First-principles data

Compound; Symmetry; Case; Method; Remark; Result; observed
TaN(10-10) [P-6m2] contact on monoclinic ZrO2(11-1), fit 2; -; -; r2SCAN+rVV10 with HSE06 band edges; this method failed a lab check: a barrier's change between two metals on one substrate; "n-type barrier height 2.42 eV; p-type barrier height 2.79 eV"; -
strontium chromium nitride (Sr3CrN3); Cmcm; -; r2SCAN; -; "electron mass parallel to the a-axis 1.3 m₀; electron effective mass along c 1.4 m₀; effective mass of electrons along the crystallographic b axis 1.4 m₀"; -
indium sulfide (InS); C2/m; at 300 K; r2SCAN+rVV10; -; "phonon thermal conductivity 5.6 W/(m·K); isotopically pure lattice thermal conductivity 5.7 W/(m·K); phonon thermal conductivity κph in grains of size 100 nm 3.5 W/(m·K); lattice thermal diffusivity αL 3.4 mm²/s; CV 1.64 MJ/(m³ K); heat-capacity-weighted relative anharmonic linewidth (% of phonon frequency) 2.0"; -
Ta2VMo; P4/mmm; -; r2SCAN; -; "Fermi-level DOS projected onto Ta 5d orbitals (per eV per Ta atom) 0.76; Fermi-level DOS projected onto V 3d orbitals (per eV per V atom) 1.28; Fermi-level DOS projected onto Mo 4d orbitals (per eV per Mo atom) 0.56"; -
strontium silver nickel fluoride (SrAg2NiF6); P21/c; -; r2SCAN+U; -; electron effective mass 0.51 m₀; -
zirconium tin sulfide (ZrSnS3); Pnma; -; optB86b-vdW; -; "lattice constant a 9.229 Å; b-axis length 3.724 Å; lattice parameter c 13.770 Å"; a = 9.188, b = 3.717, c = 13.839 Å (diffraction, on the paper's own axes)
NiBiIO6; P-31c; at 600 K; r2SCAN; -; "phonon thermal conductivity 2.5 W/(m·K); isotopically pure lattice thermal conductivity 2.5 W/(m·K); phonon thermal conductivity κph in grains of size 100 nm 2.2 W/(m·K); lattice thermal diffusivity αL 0.85 mm²/s; CV 2.99 MJ/(m³ K); heat-capacity-weighted relative anharmonic linewidth (% of phonon frequency) 3.4"; -
ZrNi2Ir intermetallic; P4/mmm; -; r2SCAN; -; mean imaginary dielectric constant ε₂ due to interband transitions at wavelengths of 800 to 2500 nm 26; -
Na2HgBr2Cl2; Cmmm; -; PET-OMAD-S+D3(BJ) (machine-learned potential); -; formation enthalpy -1.37 eV per atom; -
C16H8F6O6S2; P-1; -; r2SCAN+rVV10; -; "zz component of the S electric-field-gradient tensor in its principal axis system 6.61 ×10²¹ V/m²; electric field gradient asymmetry η at the sulfur nucleus 0.54; S quadrupolar coupling constant CQ (absolute value) 11.1 MHz; highest nuclear quadrupole resonance frequency of sulfur 5.81 MHz"; -
Zn2PdIrS5; Cmcm; -; r2SCAN+rVV10; -; "calculated density 5.59 g/cm³; energy relative to competing phases 398 meV per atom; cohesion energy 3.74 eV per atom; DOS at EF 0.55 per eV per atom"; -
YOI; P4/nmm; -; r2SCAN shifted to the HSE06 gap + SOC; -; "direct absorption onset at α = 1 μm⁻¹ 4.85 eV; theoretical optical absorption onset relative to Eg 0.66 eV; direct absorption onset at α = 10 μm⁻¹ 5.16 eV; α at 589 nm (direct transitions only) 0.00 per μm; theoretical maximum power conversion efficiency of a 0.5 μm thick solar cell from direct absorption 0.0 %"; -
Nb2AuGa intermetallic; P4/mmm; -; r2SCAN; -; D(EF) 0.61 per eV per atom; -
Nb8CuNi3In12 intermetallic; R-3m; -; r2SCAN; -; "calculated density 8.929 g/cm³; mean nearest-neighbour (NN) spacing 2.667 Å; lattice constant a 11.17 Å; lattice parameter c 12.19 Å; In-site bond distance averaged over the first neighbor shell 2.858 Å"; -
PbBaGeO4; P212121; -; r2SCAN; -; electronic band gap at the r2SCAN level without SOC 3.95 eV; -
ordered In0.5Al0.5YN2; I-4; -; GW (G0W0 from PBE); -; theoretical lowest direct bandgap 2.665 eV; -
BaHf(PO4)2; C2/m; K on Ba's site, in the growth that favours it most; r2SCAN with HSE06 band edges; further charges may be stable; "ΔEf(q = 0) with the Fermi energy at the VBM 1.54 eV; ΔEf(q = -1) with the Fermi energy at the VBM 3.21 eV"; -
C7H6CuMo2N4O7; P-1; -; r2SCAN+rVV10; -; "average Cu Bader charge 1.20 e; average Mo Bader charge 2.78 e; average C Bader charge 0.44 e; average O Bader charge -1.02 e; average N Bader charge -1.03 e; average H Bader charge 0.24 e"; -
CuPS3; C2/m; -; r2SCAN; -; volume per atom 21.5 Å³ per atom; -
CaMgSTe; Amm2; -; PBEsol; -; hole conductivity effective mass (directional harmonic mean) 0.317 m₀; -
BaMgPdSn2 intermetallic; P4/nmm; -; r2SCAN; -; "plasma frequency 4.11 eV; root-mean-square Fermi velocity 6.22 ×10⁵ m/s; ρλ 19.0 ×10⁻¹⁶ Ω m²; lowest Drude plasma frequency 2.92 eV; maximum plasma frequency 4.59 eV; figure of merit ρλ along the optimal transport axis 15.2 ×10⁻¹⁶ Ω m²"; -
AgLiSO4; I-4; -; r2SCAN+D3(BJ); -; "lowest optical-branch frequency at the BZ center (negative for an imaginary mode) 80.37 cm-1; mean electronic dielectric constant ε∞ 2.528; n∞ (orientational average) 1.590; refractive index difference ne − no 0.012"; -
GeIrSe4; C2/m; -; r2SCAN+rVV10; -; "modulus of rigidity 17.9 GPa; modulus of elasticity 48.1 GPa; Poisson's ratio 0.34; calculated density 7.41 g/cm³; bulk modulus under hydrostatic loading 42.6 GPa; universal anisotropy factor AU 9.3"; -
MgAg2 intermetallic; Cmcm; -; r2SCAN; -; bulk modulus 81 GPa; -
palladium platinum silicide (Pd6PtSi); R-3; -; r2SCAN; -; "shortest Pd–Si bond length 2.29 Å; shortest Pd–Pt bond length 2.77 Å"; -
wurtzite AlSb; P63mc; O_Sb; r2SCAN+rVV10 with HSE06 band edges; further charges may be stable; "zero-phonon transition energy for electron capture by the q = +1 defect 1.05 eV; E_rel (e⁻ capture at q = +1) 0.29 eV; average phonon energy ⟨ħω⟩ for electron trapping at a defect of charge +1 18 meV; lower bound on the electron–phonon coupling strength (Huang–Rhys S) for electron capture at defect charge +1 15.5; configuration-coordinate crossing-point barrier for electron capture by the +1 charge state 0.50 eV; luminescence band maximum for radiative capture of an electron by the defect with charge +1 0.76 eV"; -
LaHBrCl; R3m; -; r2SCAN+rVV10; -; "average atomic basin volume of lanthanum from Bader analysis 19.9 Å³; average atomic basin volume of hydrogen from Bader analysis 8.4 Å³; average atomic basin volume of bromine from Bader analysis 36.0 Å³; average atomic basin volume of chlorine from Bader analysis 31.0 Å³"; -
Y3RuIn intermetallic; Fmmm; -; r2SCAN; -; "plasma frequency 2.45 eV; root-mean-square Fermi velocity 3.44 ×10⁵ m/s; ρλ 29.6 ×10⁻¹⁶ Ω m²; lowest Drude plasma frequency 2.36 eV; maximum plasma frequency 2.52 eV; figure of merit ρλ along the optimal transport axis 28.0 ×10⁻¹⁶ Ω m²"; -
beta-Mg2Si; -; -; r2SCAN; -; "calculated density 2.01 g/cm³; energy relative to competing phases -87 meV per atom; cohesion energy 2.90 eV per atom"; density = 2 g/cm³ (antifluorite)
ordered Mg0.5Cd0.5Te; R3m; -; r2SCAN+rVV10; -; "average linear thermal expansion coefficient at 100 K 1.5 10⁻⁶/K; average linear thermal expansion coefficient at 200 K 4.2 10⁻⁶/K; average linear thermal expansion coefficient at room temperature 4.9 10⁻⁶/K; average linear thermal expansion coefficient at 400 K 5.1 10⁻⁶/K; average linear thermal expansion coefficient at 500 K 5.3 10⁻⁶/K; average linear thermal expansion coefficient at 700 K 5.4 10⁻⁶/K"; -
MnNdAsO; P4/nmm; -; r2SCAN; -; "zz component of the Mn electric-field-gradient tensor in its principal axis system 2.10 ×10²¹ V/m²; electric field gradient asymmetry η at the manganese nucleus 0.00; Mn quadrupolar coupling constant CQ (absolute value) 16.8 MHz; highest nuclear quadrupole resonance frequency of manganese 5.03 MHz; zz component of the As electric-field-gradient tensor in its principal axis system -3.63 ×10²¹ V/m²; electric field gradient asymmetry η at the arsenic nucleus 0.00"; -
Sr2AuSn intermetallic; P21/m; -; r2SCAN; -; "average atomic basin volume of strontium from Bader analysis 22.2 Å³; average atomic basin volume of gold from Bader analysis 40.1 Å³; average atomic basin volume of tin from Bader analysis 45.2 Å³"; -